Q: What does r2SCAN+U shifted to the HSE06 gap give for monoclinic O6Se2V (No. 14)?
A: The calculated onset above band gap is 0.26 eV, the onset of direct absorption at 10 per μm is 4.03 eV, the direct absorption at 589 nm is 0.00 per μm and the efficiency of an ideal solar cell 0.5 μm thick by direct absorption is 9.1 %.

Task: estimate the r2SCAN+rVV10 result for monoclinic AlTe5Y6 (No. 12).
Answer: mean interband ε2 from 800 to 2500 nm 9.2

Q: What does DFT (r2SCAN) give for hexagonal Al3CoHf3Si2 (No. 189)?
A: The mean interband ε2 from 800 to 2500 nm is 29.

Task: estimate the r2SCAN+rVV10 result for Ba2SrYS4 (P2/m).
Answer: volume 27.5 Å³/atom

Task: estimate the DFT (r2SCAN) result for monoclinic Ag2HgPbS2Te2 (No. 5) (under uniaxial strain of -2% in the [010] direction).
Answer: density of states within about 0.2 eV of the Fermi level 0.157 states/eV per atom, energy relative to the unstrained cell 0.673 meV/atom and uniaxial stress, positive in tension -0.345 GPa

Task: estimate the DFT (r2SCAN) result for trigonal NiPtSr6 (No. 163).
Answer: net spin moment (with spin-orbit coupling) 0.07 μB per formula unit

Task: estimate the r2SCAN+rVV10, for the best-conducting or the mean polarisation result for rhombohedral Ga3Te (No. 166).
Answer: energy of the lowest plasmon for the best-conducting or the mean polarisation 14.68 eV

Task: estimate the r2SCAN+rVV10 result for BiCuSe2 (Pnma).
Answer: highest phonon frequency 210 cm-1, mean phonon frequency 119 cm-1, Debye temperature of the mean phonon frequency 228 K, widest phonon gap 8 cm-1, zero point energy 22.1 meV/atom and isochoric specific heat at 298 K 0.224 J/(g K)

Task: estimate the PET-OMAD-S (machine-learned potential) result for Ni3O4 (Cmmm) (+1.5% biaxial strain in the (001) plane).
Answer: energy relative to the unstrained cell 3.113 meV/atom and mean in-plane stress, positive in tension 3.486 GPa

Q: What does DFT (r2SCAN) give for cubic CaCu4Tl (No. 216)?
A: The density is 8.771 g/cm³, the mean distance to the nearest neighbour is 2.696 Å, the lattice constant a is 7.228 Å and the mean distance from the Tl site to its 16 nearest neighbours is 3.029 Å.

Q: What does HISS give for monoclinic RhV (No. 10) (remark: without LO-TO splitting)?
A: The highest zone-center phonon frequency is 322 cm-1.

Task: estimate the r2SCAN+rVV10 result for GeH/antimonene bilayer.
Answer: binding energy 7.67 meV/Å², spacing 2.88 Å and interface dipole -0.0235 eV

Q: What does hybrid DFT (HSE06) give for Rb vacancy in RbGe3As3 (Pnma)?
A: The transition level above valence band (0/-1) is 0.06 eV and the transition level below conduction band (0/-1) is 1.16 eV.

Task: estimate the DFT (r2SCAN) result for tetragonal Ag2Al2In (No. 127).
Answer: colour CIELAB (L*) 92, colour CIELAB (a*) -1, colour CIELAB (b*) 0.00 and colour CIELAB (C*) 1

Q: What does r2SCAN shifted to the HSE06 gap give for SrMoO4 (P21/c)?
A: The onset of direct absorption at 1 per μm is 5.79 eV, the calculated onset above band gap is 0.04 eV, the onset of direct absorption at 10 per μm is 5.90 eV, the direct absorption at 589 nm is 0.00 per μm and the efficiency of an ideal solar cell 0.5 μm thick by direct absorption is 0.0 %.

Q: What does r2SCAN with HSE06 band edges give for the point defect Nd_Ti in monoclinic O6Si2Ti (No. 15) (remark: further charges may be stable)?
A: The emission width at 300 K (electron capture at charge 0) is 0.75 eV.

Q: What does DFT (r2SCAN) give for tetragonal MgNi2Sc2 (No. 127)?
A: The absorption of a small sphere in water (400 to 700 nm) is 20 μm²/μm³ and the absorption of a small sphere in water (700 to 1350 nm) is 5.1 μm²/μm³.

Task: estimate the DFT (PBEsol) result for orthorhombic InMg2NaSe4 (No. 39).
Answer: energy relative to the I-42m order 21.11 meV/atom

Task: estimate the DFT (r2SCAN) result for tetragonal AlIn5Sr (No. 123).
Answer: formation energy -0.21 eV/atom

Q: What does HSE12s+SOC give for Rb2PtS2 (Immm)?
A: The calculated band gap is 2.55 eV.

Task: estimate the DFT (PBEsol) result for orthorhombic Co2TaZr (No. 63).
Answer: density 10.86 g/cm³, energy above competing phases 41 meV/atom and states at Fermi level 1.02 per eV per atom

Q: What does hybrid DFT (HSE06) give for tetragonal Ba4NiZn (No. 123)?
A: The volume is 41.5 Å³/atom.

Q: What does DFT (r2SCAN) give for monoclinic AsP4Y (No. 11) (remark: without LO-TO splitting)?
A: The highest zone-center phonon frequency is 495 cm-1.

Task: estimate the r2SCANh result for orthorhombic AsBiCa2O6 (No. 36).
Answer: volume 14.6 Å³/atom
In experiments on it, the volume is 14.75 Å³/atom (diffraction).

Task: estimate the DFT (r2SCAN) result for La2Pd4Al3Si (P-4m2).
Answer: absorption of a small sphere in water (400 to 700 nm) 29 μm²/μm³ and absorption of a small sphere in water (700 to 1350 nm) 5.5 μm²/μm³

Task: estimate the DFT (r2SCAN) result for Fe2Rh (P4/mmm).
Answer: magnetisation 2.13 T and spin polarisation at Fermi level -39 %

Task: estimate the r2SCAN+rVV10 result for CsSc2Br6 (C2/m).
Answer: largest atomic moment 0.33 μB and magnetisation 0.00 T

Q: What does hybrid DFT (HSE06) give for rhombohedral BiCaO3 (No. 146)?
A: The calculated band gap is 2.82 eV.

Q: What does hybrid DFT (HSE06) give for perovskite CuF3Rb (No. 140)?
A: The calculated least direct gap is 4.66 eV.

Q: What does r2SCAN+U give for orthorhombic Co2La3O12SrTi2 (No. 21)?
A: The field gradient Vzz (Sr) is 6.75 ×10²¹ V/m², the field gradient's asymmetry (Sr) is 0.25, the quadrupole coupling size (Sr) is 49.8 MHz, the highest NQR line (Sr) is 8.25 MHz, the field gradient Vzz (Co) is -11.3 ×10²¹ V/m² and the field gradient's asymmetry (Co) is 0.91.

Q: What does HISS+SOC give for Li2BiSbS4 (P2/m)?
A: The calculated smallest direct gap is 1.492 eV.

Task: estimate the r2SCAN+rVV10 result for C8H2Cl2N2O2 (Pnma).
Answer: electrons per atom (filled shells, N 2p) 3.5, band centre from the valence band top (filled shells, N 2p) -3.95 eV, electrons per atom (filled shells, Cl 3p) 5.0 and band centre from the valence band top (filled shells, Cl 3p) -3.67 eV